Computed values

tetragonal BaHI (No. 129) by PET-OMAD-S (machine-learned potential) → entropy at 298.15 K 108.84 J/(mol K)
Ti2TaC2N (P-3m1) by PET-OMAD-S (machine-learned potential) → entropy at 298.15 K 96.00 J/(mol K)
hcp Os by PBEsol → entropy at 298.15 K 31.89 J/(mol K) [lab value: standard entropy = 32.6 J/(mol K) (298.15 K)]
rhombohedral GeMgN2 (No. 160) by PBEsol → entropy at 298.15 K 60.24 J/(mol K)
trigonal Al2InNP2 (No. 156) by PET-OMAD-S (machine-learned potential) → entropy at 298.15 K 134.52 J/(mol K)
AlB2-type VB2 (P6/mmm), at 5 GPa by PBEsol → entropy at 298.15 K 29.607 J/(mol K) [lab value: VB2 (P6/mmm) at ambient pressure: standard entropy = 7.2 cal/(mol K) (298 K)]
hexagonal SiW (No. 187) by PET-OMAD-S (machine-learned potential) → entropy at 298.15 K 51.86 J/(mol K)
BaGe2 (P-3m1) by PET-OMAD-S (machine-learned potential) → entropy at 298.15 K 123.96 J/(mol K)
ω-Ti, under 3 GPa pressure by PET-OMAD-S (machine-learned potential) → entropy at 298.15 K 29.11 J/(mol K) [lab value: Ti (α, P63/mmc) at ambient pressure: standard entropy = 7.24 cal/(mol K) (298 K)]
Ga3AlP4 (R3m) by PBEsol → entropy at 298.15 K 198.00 J/(mol K)
AlB2-type B2Sc, under 15 GPa pressure by PET-OMAD-S (machine-learned potential) → entropy at 298.15 K 30.21 J/(mol K)
stishovite (O2Si) (No. 136) by PET-OMAD-S (machine-learned potential) → entropy at 298.15 K 25.815 J/(mol K) [lab value: standard entropy = 6.13 cal/(mol K) (stishovite, 298 K)]
tetragonal NbSi4W (No. 123) by PBEsol → entropy at 298.15 K 129.96 J/(mol K)
rhombohedral Te2TlY (No. 166) by PET-OMAD-S (machine-learned potential) → entropy at 298.15 K 200.48 J/(mol K)
trigonal Mg3Sb2, under 2 GPa pressure by PET-OMAD-S (machine-learned potential) → entropy at 298.15 K 178.50 J/(mol K) [lab value: Mg3Sb2 (P-3m1) at ambient pressure: standard entropy = 136.7 J/(mol K) (298 K)]
trigonal ordered Cd0.5Zn0.5Te (No. 156) by PET-OMAD-S (machine-learned potential) → entropy at 298.15 K 89.10 J/(mol K)
hexagonal Al2CuNi (No. 187) by PBEsol → entropy at 298.15 K 111.36 J/(mol K)
AlB2-type B2Ta (No. 191) by PBEsol → entropy at 298.15 K 47.64 J/(mol K) [lab value: standard entropy = 44.4 J/(mol K) (298 K)]
YAg2 (I4/mmm) by PET-OMAD-S (machine-learned potential) → entropy at 298.15 K 127.47 J/(mol K)
trigonal BaMg2Sb2 (No. 164) by PET-OMAD-S (machine-learned potential) → entropy at 298.15 K 198.60 J/(mol K)
wurtzite MgTe (P63mc) by PET-OMAD-S (machine-learned potential) → entropy at 298.15 K 78.30 J/(mol K) [lab value: standard entropy = 74.5 J/(mol K) (hexagonal, 298 K)]
LaGa2 (P6/mmm) by PBEsol → entropy at 298.15 K 122.19 J/(mol K)
wurtzite AlN, under 5 GPa pressure by PET-OMAD-S (machine-learned potential) → entropy at 298.15 K 20.64 J/(mol K) [lab value: AlN (P63mc) at ambient pressure: standard entropy = 20.17 J/(mol K) (298.15 K)]
HgZnS2 (P3m1) by PBEsol → entropy at 298.15 K 148.00 J/(mol K)
wurtzite GaN (P63mc) by PBEsol → entropy at 298.15 K 32.96 J/(mol K) [lab value: standard entropy = 36.4 J/(mol K) (at 298 K, by low-temperature heat-capacity calorimetry)]
tetragonal As2B3Sb (No. 119) by PET-OMAD-S (machine-learned potential) → entropy at 298.15 K 110.46 J/(mol K)
rhombohedral ordered Ga0.25Sc0.25In0.5N (No. 166) by PET-OMAD-S (machine-learned potential) → entropy at 298.15 K 43.40 J/(mol K)
WC-type CMo, under 10 GPa pressure by PET-OMAD-S (machine-learned potential) → entropy at 298.15 K 26.60 J/(mol K) [lab value: CMo (phase not stated) at ambient pressure: standard entropy = 34.309 J/(mol K) (298 K)]
wurtzite BeS (P63mc) by PBE → entropy at 298.15 K 30.60 J/(mol K) [lab value: BeS (F-43m): standard entropy = 34 J/(mol K) (298 K)]
matlockite-type BaFCl (P4/nmm) by PBEsol → entropy at 298.15 K 106.92 J/(mol K)
hexagonal B2Ti by PET-OMAD-S (machine-learned potential) → entropy at 298.15 K 28.047 J/(mol K) [lab value: standard entropy = 28.5 J/(mol K) (298.15 K)]
delta-NW by PBEsol → entropy at 298.15 K 47.02 J/(mol K)